{"formula": "Cr5MoSi2", "sg": "P-4m2", "xc": "BEEF-vdW", "calculated E_gap [eV]": 0.00}
{"formula": "CaZrSi2O7", "sg": "C2", "case": "(11-1) surface", "xc": "r2SCAN+rVV10", "γ_surf [J/m^2]": 1.68}
{"formula": "CaMoO4", "sg": "I41/a", "case": "at 16 GPa", "xc": "PBEsol", "calculated E_gap [eV]": 3.27, "experimental value": "CaMoO4 (I41/a) at ambient pressure: band gap 3.87 eV (powder, optical band gap)"}
{"formula": "BaAg2ZnSi", "sg": "Imm2", "xc": "HSE06", "ΔE_f [eV/atom]": -0.14}
{"formula": "ZnBeTe2", "sg": "Pmn2_1", "xc": "r2SCAN+rVV10 and r2SCAN", "Fröhlich α (holes)": 0.417, "binding energy E_pol of a hole polaron [meV]": 14, "hole polaron effective mass [m_e]": 0.43, "average ħω_LO [meV]": 34}
{"formula": "ScWMn", "sg": "Imma", "xc": "r2SCAN", "minimum W–W interatomic distance [Å]": 2.57, "first-neighbor distance r(W–Mn) [Å]": 2.62, "first-neighbor distance r(Sc–Mn) [Å]": 3.04}
{"formula": "BeHgZn2S4", "sg": "R3m", "xc": "PBEsol", "θ_D from the mean sound velocity [K]": 304.6}
{"formula": "PrCoGe2", "sg": "Cmcm", "xc": "r2SCAN", "atomic volume [Å³ per atom]": 18.8}
{"formula": "ScTcO4", "sg": "I41md", "xc": "HSE06", "calculated E_gap [eV]": 0.33}
{"formula": "Au4SnSb3", "sg": "Pm-3m", "xc": "r2SCAN", "G [GPa]": 24.0, "E-modulus [GPa]": 66.1, "Poisson coefficient": 0.38, "mass density [g/cm3]": 11.4, "bulk modulus B [GPa]": 89.9, "Ranganathan–Ostoja-Starzewski anisotropy index": 7.8}
{"formula": "ScInSb2B3N3Te6", "sg": "P3", "xc": "rev-vdW-DF2", "atomic volume [Å³ per atom]": 25.0}
{"formula": "KMgSb", "sg": "P6_3/mmc", "xc": "PBEsol", "remark": "doubtful: two programs disagree under PBEsol", "lowest optical phonon frequency at Γ (imaginary shown as negative) [cm^-1]": 27.75}
{"formula": "Ti2MnCo3", "sg": "P-3m1", "xc": "r2SCAN", "bulk modulus B_0 [GPa]": 165}
{"formula": "FeAlSn", "sg": "I4mm", "xc": "PBEsol", "lowest optical phonon frequency at Γ (imaginary shown as negative) [cm^-1]": 160.7}
{"formula": "Ti3Pt3GeSi2", "sg": "Imm2", "xc": "PET-OMat-S (machine-learned potential)", "lowest optical phonon frequency at Γ (imaginary shown as negative) [cm^-1]": 95.09, "average lattice thermal conductivity at room temperature [W/(m·K)]": 19.01, "κ_l,avg (300 K, no isotope scattering) [W/(m·K)]": 19.41}
{"formula": "InGaS3", "sg": "Cmc2_1", "xc": "r2SCAN", "remark": "signs depend on the cell's orientation", "second-order NLO tensor element d32 [pm/V]": 6.32, "second-order NLO tensor element d33 [pm/V]": -5.24, "second-order NLO tensor element d31 [pm/V]": 4.90}
{"formula": "Cs2TaBr4F2", "sg": "C2/m", "xc": "r2SCAN+rVV10", "distance to the convex hull [meV per atom]": 22, "cohesive energy (E_coh) [eV/atom]": 4.13, "mass density [g/cm3]": 4.67, "formation energy E_f calculated with spin–orbit coupling (SOC) [eV/atom]": -2.176}
{"formula": "CaCu2Si", "sg": "R3m", "xc": "r2SCAN", "atomic volume [Å³ per atom]": 18.3}
{"formula": "Na2CuAl3Se6", "sg": "C2/c", "xc": "HSE06", "calculated smallest direct gap [eV]": 3.09}
{"formula": "MnPdO4", "sg": "P2_1/c", "xc": "HSE06", "calculated direct band gap [eV]": 1.614, "maximum atom-resolved spin moment [μ_B]": 2.873}
{"formula": "CsLi2BiBr6", "sg": "R-3", "xc": "r2SCAN", "total (electronic + ionic) dielectric constant": 9.4}
{"formula": "Y4AuZn", "sg": "P4/mmm", "case": "+2.4% biaxial strain in the (001) plane", "xc": "BEEF-vdW", "calculated E_gap [eV]": 0.00}
{"formula": "Ba3SnO4", "sg": "Pmn2_1", "case": "119Sn Mössbauer parameters", "xc": "r2SCAN", "isomeric shift of Sn referred to CaSnO3 or SnO2 [mm/s]": 2.40, "quadrupolar splitting for Sn [mm/s]": 2.84, "EFG V_zz (Sn) [×10²¹ V/m²]": -30.0, "η_Q(Sn)": 0.96}
{"formula": "ScCuGa2", "sg": "Cmcm", "xc": "LDA", "remark": "doubtful: it includes the strain energy of another functional's geometry", "ΔE_f [eV/atom]": -0.53}